DFT results

At the PET-MAD-S 1.6 (machine-learned potential) level, cubic lanthanum scandium nitride La₃ScN (Pm3̄m, No. 221) shows a minimum optical phonon frequency ω_min at the Γ point (imaginary modes negative) of 71.11 cm^-1. According to the Bethe-Salpeter equation (on r2SCAN's bands), trigonal Mo₂PoO₈ (P3m1, No. 156) has a BSE binding energy of the lowest singlet exciton of 0.912 eV, an energy separation from S_1 to the first bright excitonic state of 114 meV, a first bright exciton's total oscillator strength of 4.97 per nm³, a first bright exciton's oscillator strength in its most strongly absorbed polarisation of 7.4 per nm³ and a ΔE_ST of 467.4 meV. In the lab, GeBi4Te7 (P-3m1) shows a band gap of 0.21 eV (electrical resistivity). According to DFT-PBEsol, GeBi4Te7 (P-3m1) has a calculated energy gap of 0.42 eV. According to DFT-r2SCAN, hexagonal barium iridium arsenide BaIrAs (P6̄m2, No. 187) has a cell volume per atom of 25.5 Å³ per atom. According to HSE06 with spin-orbit coupling, rhombohedral bismuth cadmium hafnium oxide Bi₂CdHfO₆ (R3, No. 146) has a HSE06 spin splitting at the conduction band minimum of 261 meV. According to DFT-r2SCAN, orthorhombic titanium niobium rhodium arsenide Ti₂NbRh₃As₃ (Imm2, No. 44) has a magnetic moment per atom of 0.10 Bohr magnetons per atom. As measured, AuGa2 (Fm-3m) at ambient pressure has a volume of 18.57 Å³/atom (diffraction). According to DFT-r2SCAN, fluorite-type AuGa₂ (under an applied pressure of 10 GPa) has a cell volume per atom of 17.3 Å³ per atom. At the DFT-r2SCAN level, trigonal sodium technetium oxide NaTc₃O₉ (P3̄m1, No. 164) shows a cell volume per atom of 12.3 Å³ per atom. As measured, LiBH4 (Pnma) has a formation enthalpy of -190.8 kJ/mol (298 K). According to DFT-r2SCAN, orthorhombic lithium borohydride (Cmc2₁, No. 36) has a heat of formation of -0.35 eV per atom. At the DFT-r2SCAN level, NaNbSe2 (P63/mmc) shows an electronic contribution to the dielectric constant from r2SCAN of 11.66. At the DFT-HSE06 level, orthorhombic GaAsH₂Br₂ (C222₁, No. 20) shows a calculated energy gap of 3.93 eV. At the DFT-r2SCAN level, tetragonal cesium iridium fluoride CsIrF₆ (I4̄m2, No. 119) shows a cell volume per atom of 22.1 Å³ per atom. At the DFT-r2SCAN level, orthorhombic titanium molybdenum boride TiMoB₄ (Pmmm, No. 47) shows a mass per unit volume of 6.03 g cm⁻³, an E_compound − E_competing phases of 58 meV per atom, a cohesion energy of 6.55 eV per atom and a density of states at the Fermi level of 0.33 per eV per atom. According to r2SCAN+rVV10, trigonal Hf₂Zr₂C₃Cl₂ (P3̄m1, No. 164) has a hyperbolic bandwidth of 0.10 eV, a C* of 6, a CIE L* of 59, an a* value of 1, a CIELAB yellow-blue coordinate b* of 6 and a minimum plasma energy over polarizations of 0.63 eV. At the DFT (LDA) level, trigonal AgAuNi₂Pd₂Sn₂ (P3m1, No. 156) (2:2 superlattice) shows a cell volume per atom of 17.2 Å³ per atom. According to DFT-HSE06, monoclinic magnesium oxalate (P2₁/c, No. 14) has a calculated smallest valence-to-conduction band separation at the same k-point of 5.23 eV. At the a fit to the RPA's screening (on r2SCAN's bands) level, tetragonal potassium indium telluride KInTe₂ (I4/mcm, No. 140) shows a screening parameter μ of 1.14 Å⁻¹. According to DFT-r2SCAN, monoclinic silver vanadium fluoride AgVF₇ (C2/c, No. 15) has a heat of formation of -2.29 eV per atom. At the rev-vdW-DF2 level, monoclinic InGaSSe (Cm, No. 8) shows a heat of formation of -0.57 eV per atom. At the DFT-PBE level, monoclinic iron(III) selenide (C2/m, No. 12) shows a mass per unit volume of 4.69 g cm⁻³, an E_compound − E_competing phases of 77 meV per atom, a cohesion energy of 3.80 eV per atom and a density of states at the Fermi level of 0.30 per eV per atom. In the lab, Mo0.5W0.5Se2 (monolayer, P63/mmc) shows an optical gap of 1.65 eV (monolayer, 12 K, photoluminescence). At the GW (G₀W₀@PBE) level, hexagonal tungsten molybdenum selenide WMoSe₄ (P6̄m2, No. 187) shows a calculated energy gap of 1.29 eV. According to DFT (LDA), trigonal tin carbide (P3m1, No. 156) has a mass per unit volume of 6.974 g cm⁻³, an average nearest-neighbor distance ⟨d_NN⟩ of 2.161 Å, a unit-cell parameter a of 3.529 Å, a c of 28.85 Å and a mean bond length between the Sn site and its 4 nearest neighbours of 2.162 Å. At the DFT-HSE06 level, tetragonal rubidium cyanate (P4/mmm, No. 123) shows a calculated energy gap of 5.56 eV. In the lab, LiVO3 (monoclinic, C2/c) shows a density of 3.0005 g/cm³. According to r2SCAN+U, monoclinic lithium metavanadate (C2, No. 5) has a mass per unit volume of 2.62 g cm⁻³ and an E_compound − E_competing phases of 41 meV per atom. When HgPo (halite type, Fm-3m) is measured, the density is 11.1 g/cm³. According to r2SCAN+rVV10, hexagonal mercury polonide (P6₃/mmc, No. 194) has a mass per unit volume of 11.27 g cm⁻³, a cohesion energy of 1.54 eV per atom and a density of states at the Fermi level of 0.459 per eV per atom. At the PBEsol with the coupling to phonons level, rhombohedral intermetallic Li₃Ga₄ (R3m, No. 160) shows an electronic specific heat coefficient γ of 5.16 mJ/(mol K²). According to DFT-PBEsol, hexagonal lithium phosphide (P6₃/mmc, No. 194) (-1% biaxial strain parallel to (0001)) has a minimum optical phonon frequency ω_min at the Γ point (imaginary modes negative) of 132.9 cm^-1. Experimentally, BeSe (F-43m) has a = 5.14 Å (cF8) and a density of 4.32 g/cm³ (zincblende, calculated density). At the DFT-PBEsol level, B3 beryllium selenide shows a unit-cell parameter a of 5.123 Å, a mass per unit volume of 4.345 g cm⁻³, an average nearest-neighbor distance ⟨d_NN⟩ of 2.219 Å, a distance from selenium to the closest atom in its first coordination shell of 2.219 Å and a largest Se–ligand distance in the first coordination shell of 2.219 Å. According to r2SCAN+U, cubic barium manganese rhodium oxide Ba₂MnRhO₆ (Fm3̄m, No. 225) has a mass per unit volume of 6.88 g cm⁻³, an E_compound − E_competing phases of 106 meV per atom and a density of states at the Fermi level of 0.43 per eV per atom. According to HSEsol, orthorhombic NbTeCl (Pnma, No. 62) has a heat of formation of -1.02 eV per atom. According to DFT-r2SCAN, triclinic magnesium cadmium phosphide MgCdP₈ (P1̄, No. 2) has a cell volume per atom of 20.2 Å³ per atom. According to DFT-r2SCAN, orthorhombic barium monogermanide (Cmcm, No. 63) has a DOS near E_F (about ±0.2 eV) of 0.228 states/eV per atom, a Drude plasma energy ħω_p averaged over directions of 1.835 eV and a product of resistivity and electron mean free path, averaged over directions of 70.14 10⁻¹⁶ Ω m².